When SiO2 (P3221) is measured, the volume is 12.56 Å³/atom (diffraction). SiO2 (I-42d, no. 122) was studied in r2SCAN, where its average volume per atom equals 14.9 Å3/atom.
6H-perovskite Ir2ZrBa3O9 (at 300 K) was studied in r2SCAN, where its cubic-to-harmonic force ratio in percent at classical thermal displacements equals 16, its percentage contribution of four-phonon processes to the scattering of heat-carrying phonons equals 6 and its percentage of lattice thermal conductivity from wave-like tunnelling equals 7.
Within PET-OMat-S (machine-learned potential), Ga3InP3Sb (P3m1, no. 156) (at 2 GPa) is found to have a frequency of the lowest Γ-point optical mode (negative values denote imaginary frequencies) of 33.67 cm⁻¹.
Measurements on bulk AsP (alloy, Cmce) find a band gap of 0.23 eV (FTIR absorption). Within HSE06+D3(BJ), an isolated sheet of AsP (R-3m, no. 166) (3 layers) is found to have a theoretical energy gap of 0.00 eV.
Ga2MoNaF6 (Fm-3m, no. 225) was studied in r2SCAN, where its highest spin magnetic moment among all atomic sites equals 1.945 μB.
Sn3As2Se6 (P-3, no. 147) was studied in r2SCAN+rVV10, where its nearest-neighbour As–Se distance equals 2.42 Å and its nearest-neighbour Sn–Se distance equals 2.96 Å.
CsSO3F (P21/c, no. 14) was studied in r2SCAN+rVV10, where its theoretical density equals 3.60 g/cc, its signed distance to the hull of all other phases (positive above) equals -114 meV per atom and its cohesive energy equals 4.26 eV atom⁻¹.
Within r2SCAN, Li2Sc2STe3 (C2) (remark: without LO-TO splitting) is found to have a top zone-centre optical mode of 327 cm⁻¹.
Within r2SCAN, Zn5OS4 (Cmc21, no. 36) is found to have a magnetization M of 0.00 Bohr magnetons per atom.
Negative charge carriers (e⁻) in TlC3H2Se (P-1, no. 2) was studied in r2SCAN+SOC, where its S (600 K, doping 1e+18 cm⁻³) equals -600 uV/K, its S (600 K, doping 1e+19 cm⁻³) equals -405 uV/K, its S (600 K, doping 1e+20 cm⁻³) equals -230 uV/K and its S (600 K, doping 1e+21 cm⁻³) equals -97 uV/K.
Within r2SCAN+rVV10 with HSE06 band edges, P-3m1 Ag2F(01-11) on Fm-3m ZrO2(111) (remark: this method failed a lab check: a barrier's change between two metals on one substrate) is found to have an electron Schottky barrier of 2.16 eV and a hole Schottky barrier of 2.83 eV.
Within r2SCAN, Ni3Mo6GeN2 (C2, no. 5) is found to have a bulk modulus K of 272 GPa.
ZnPdPtSc (I-4m2, no. 119) was studied in HISS, where its density of states within about 0.2 eV of the Fermi energy equals 0.263 states/eV per atom and its mean Fermi velocity ⟨vF⟩ equals 8.055 10⁵ m/s.
Within r2SCAN, CuSrSi (P63/mmc, no. 194) is found to have a shear modulus of 29.4 GPa, a Young's modulus (Y) of 76.3 GPa, a negative ratio of transverse to axial strain of 0.30, a theoretical density of 4.39 g/cc, an inverse volume compressibility of 62.3 GPa and a universal anisotropy index A^U of 0.51.
ThLi2As2 (P-3m1, no. 164) was studied in r2SCAN+rVV10, where its formation energy equals -1.19 eV atom⁻¹.
A F_Se center in Ga2Ag2Te3Se (C2, no. 5) (in the growth that favours it most) was studied in r2SCAN+rVV10 with HSE06 band edges, where its ΔHf (EF = E_VBM + Eg/2) equals 1.77 eV.
corundum V2O3 (-3% biaxial strain in the (10-10) plane, other dimensions held) was studied in PBEsol, where its frequency of the lowest Γ-point optical mode (negative values denote imaginary frequencies) equals 221.3 cm⁻¹.
Within r2SCAN, CsRb2Pb2F7 (C2/m) is found to have a main component Vzz of the EFG tensor at Cs of -5.93 ×10²¹ V/m², an electric field gradient asymmetry η at the cesium nucleus of 0.79, a Cs quadrupolar coupling magnitude of 0.491 MHz, a highest Cs NQR frequency of 0.098 MHz, a main component Vzz of the EFG tensor at Rb of -5.26 ×10²¹ V/m² and an electric field gradient asymmetry η at the rubidium nucleus of 0.53.
S interstitial migration in CdHg2S3 (Cc, no. 9) (path: the easiest) was studied in r2SCAN+rVV10 on a learned potential's paths, where its activation barrier for hopping equals 0.24 eV.
RhMoTi3(001) surface (Cmcm, no. 63) (8.8 Å film) was studied in HSE12s, where its workfunction equals 4.47 eV.
Within r2SCAN+rVV10, Na3YBr6 (P21/c) is found to have a specific heat at constant volume at 298 K of 0.380 J g⁻¹ K⁻¹.
ReAlPb (I4mm) was studied in SOGGA, where its formation energy equals 0.35 eV atom⁻¹.
Within r2SCAN, Al3BaSi (I4mm, no. 107) is found to have a shear modulus of 39 GPa and a Young's modulus (Y) of 96 GPa.
CaRuGe2 (P21/m) was studied in r2SCAN, where its mean net atomic charge of Ca from Bader analysis equals 1.40 e, its mean net atomic charge of Ru from Bader analysis equals -0.68 e and its mean net atomic charge of Ge from Bader analysis equals -0.36 e.